DFT results

We ran rMS-RPBEl on Mg2Ti4CN in P-3m1 (-1% uniaxial strain along [0001]) and found that its cell volume per atom is 15 Å^3/atom.
When Bi₂Ca₂O₅ in #2 is calculated with HSE06 hybrid DFT, the cell volume per atom is 17 Å^3/atom.
We ran r2SCAN+rVV10 on PtS2F2 in C2/m (at 4.5 GPa) and found that its cell volume per atom is 16 Å^3/atom.
We ran r2SCAN+rVV10 on ErZrSbO5 in C2/c and found that its cell volume per atom is 13 Å^3/atom.
We ran PET-OMAD-S (machine-learned potential) on chalcopyrite MgSiP₂ (-0.5% uniaxial strain along [100]) and found that its cell volume per atom is 21 Å^3/atom. Experiment gives unstrained MgSiP2 (I-42d) a volume of 20.65 Å³/atom (diffraction).
We ran r2SCAN meta-GGA on BeGeP2 in Pmma and found that its cell volume per atom is 18 Å^3/atom.
We ran r2SCAN meta-GGA on laurionite-type PbOHBr and found that its cell volume per atom is 19 Å^3/atom.
We ran r2SCAN meta-GGA on PtCo₂ in #8 and found that its cell volume per atom is 13 Å^3/atom.
We ran HSE06 hybrid DFT on PdKRbBr₄ in #47 and found that its cell volume per atom is 37 Å^3/atom.
We ran r2SCAN+D3(BJ) on VHf₂Te₆ in #12 and found that its cell volume per atom is 30 Å^3/atom.
When TaTlK₂Se₄ in #121 (-3.6% biaxial strain in the (001) plane) is calculated with r2SCAN+D3(BJ)+SOC, the cell volume per atom is 29 Å^3/atom.
When ordered Ti₃Ta₀.₅Nb₀.₅ in #25 (1 + 1 superlattice) is calculated with r2SCAN meta-GGA, the cell volume per atom is 17 Å^3/atom.
We ran r2SCAN meta-GGA on Ti3VS6 in R-3 and found that its cell volume per atom is 18 Å^3/atom.
We ran PET-OMAD-S (machine-learned potential) on Cs2CoS2F in P-3m1 and found that its cell volume per atom is 21 Å^3/atom.
We ran r2SCAN meta-GGA on L12 PtNi₃ in #221 and found that its cell volume per atom is 12 Å^3/atom.
We ran r2SCAN+U on thortveitite-type Mn₂P₂O₇ and found that its cell volume per atom is 12 Å^3/atom. When it is measured, the volume is 11.45 Å³/atom (diffraction).